Calculated properties

At the r²SCAN+rVV10 shifted to the HSE06 gap level, Mg3MnSe4 (space group Pmn21) shows an optical absorption edge at 1 μm⁻¹ (direct transitions only) of 3.47 eV, a calculated absorption edge offset above E_g of 0.05 eV, an optical absorption edge at 10 μm⁻¹ (direct transitions only) of 4.03 eV, an α at 589 nm (direct transitions only) of 0.00 per μm and a η_max of an ideal 0.5 μm thick solar cell (direct transitions only) of 1.4 %.

At the r²SCAN level, Bi2PPt6 (space group C2/m) shows an absorptive part ε_2 of the interband dielectric function averaged from 800 to 2500 nm of 40.

According to r²SCAN, AuS2ScSeSn (space group Cmcm) has a hydrostatic pressure coefficient of the energy gap of -115 meV/GPa, a calculated volumetric deformation potential of the energy gap of 5.44 eV, a calculated derivative of the smallest direct gap with respect to ln V of 1.84 eV and an inverse volume compressibility of 47.3 GPa.

According to r²SCAN+rVV10, As2SeTe2 (space group P21) has a compression modulus of 20 GPa.

At the HSE06+SOC level, conduction electrons in AlO4V (space group P63mc) shows an absolute Seebeck coefficient S(T = 300 K) at doping level N = 1e+18 cm⁻³ of -717 μV/K, an absolute Seebeck coefficient S(T = 300 K) at doping level N = 1e+19 cm⁻³ of -519 μV/K, an absolute Seebeck coefficient S(T = 300 K) at doping level N = 1e+20 cm⁻³ of -322 μV/K and an absolute Seebeck coefficient S(T = 300 K) at doping level N = 1e+21 cm⁻³ of -137 μV/K.

According to r²SCAN shifted to the HSE06 gap, O4SrTe (space group P2/c) has a static refractive index n(0) of 1.83, an ε_∞ of 3.36, an index of refraction n for 589 nm light of 1.87, a birefringence in the long-wavelength limit of 0.044, a birefringence at 589 nm of 0.051 and a ν_d of 34.

At the r²SCAN+U level, NiO8P2V (space group P21/m) shows a compression modulus of 73 GPa.

At the r²SCAN level, La2RuAu3Al4 (space group P-4m2) shows an optical absorption per unit volume of a small spherical particle in water between 400 and 700 nm of 20 μm²/μm³ and an optical absorption per unit volume of a small spherical particle in water between 700 and 1350 nm of 5.9 μm²/μm³.

According to HSE, As2CuK4Rb (space group P63/mmc) has a calculated direct band gap of 1.06 eV and a calculated E_gap with SO coupling of 1.00 eV.

According to r²SCAN+SOC, AgAuBaMg2 (space group I4mm) has an E_f of -0.44 eV/atom.

At the r²SCAN+D3 level, Ta (space group Im-3m) shows an atomic volume of 17.8 A^3/atom. Experiment gives it a volume of 18.06 Å³/atom (diffraction).

At the r²SCAN+rVV10 level, the TiO2(101) [P42/mnm]/tetragonal IrO2(101) interface (remark: it rests on a soft mode; an idealized interface; this method failed its lab check) shows a static (relaxed-ion) inverse interfacial capacitance of 0.8 m²/F and an extra SiO₂-equivalent thickness with electronic and lattice screening of 0.3 Å.

At the r²SCAN+rVV10 level, R-3m PdCoO2(01-12) on P63/mmc CuScO2(10-10) shows a shortest nearest-neighbor distance across the interface of 1.94 Å and an interface dipole barrier of 0.74 eV.

At the r²SCAN level, Au2BaS4Sn (space group I222) shows an average electron effective mass of 0.41 m₀.

At the revTPSS level, Ag7Mg (space group Fm-3m) shows an E_f of -0.07 eV/atom.

According to r²SCAN, MoP (space group Pnma) (remark: metallic, and in good metals electrons carry most of the heat) has a Wiedemann–Franz electronic thermal conductivity at 300 K of 17 W m⁻¹ K⁻¹, a bulk/shear modulus ratio of 1.69, a longitudinal speed of sound of 7.07 km/s, a S-wave velocity V_S of 4.07 km/s, an average sound velocity of 4.52 km/s, a Θ_D of 551 K and a κ_ph,min of 1.4 W m⁻¹ K⁻¹. In experiments on MoP (hexagonal WC-type, P-6m2), the Debye temperature is 573 K (single crystal, calorimetric, specific heat).

According to r²SCAN+rVV10 with HSE06 band edges, Fm-3m ScS(100) on P-4m2 Ga2AsP(001) [zincblende (100)] (remark: this method failed a lab check: a barrier's change between two metals on one substrate) has a Schottky barrier to the conduction band of 1.26 eV and a Schottky barrier to the valence band of 0.503 eV.

At the r²SCAN level, YScIrZn (space group F-43m) shows an average partial charge on yttrium by Bader partitioning of 1.61 e, an average partial charge on scandium by Bader partitioning of 1.56 e, an average partial charge on iridium by Bader partitioning of -2.39 e and an average partial charge on zinc by Bader partitioning of -0.78 e.

At the HSE level, C on O's site in amorphous La2O3 (mean over sites) (remark: this method missed its lab check; a learned potential made the glass) shows a vertical level position in the gap measured from E_V, charge change -2 to -1 of 2.42 eV and a vertical CTL (-2 → -1) depth from the CBM of 2.35 eV.

At the r²SCAN+rVV10 shifted to the HSE06 gap level, AsNb2S10 (space group P21212) shows a calculated absorption edge offset above E_g of 0.28 eV, an optical absorption edge at 10 μm⁻¹ (direct transitions only) of 3.27 eV, an α at 589 nm (direct transitions only) of 1.2 per μm and a η_max of an ideal 0.5 μm thick solar cell (direct transitions only) of 17.6 %.

According to TM, Ba3GeO5 (space group P-43m) (remark: doubtful) has a reciprocal of the direction-averaged inverse hole effective mass of 1.077 m₀.

According to HSE, Fe2O16P4Pb3 (space group P21/c) has a calculated direct band gap of 3.62 eV and a calculated E_gap with SO coupling of 3.56 eV.

According to r²SCAN, a (01-15) slab of AlBiCaO6Ti (space group R3) has a surface formation energy of 1.26 J/m2.

According to HSE, CuMnO2 (space group C2/m) has a calculated direct band gap of 2.50 eV.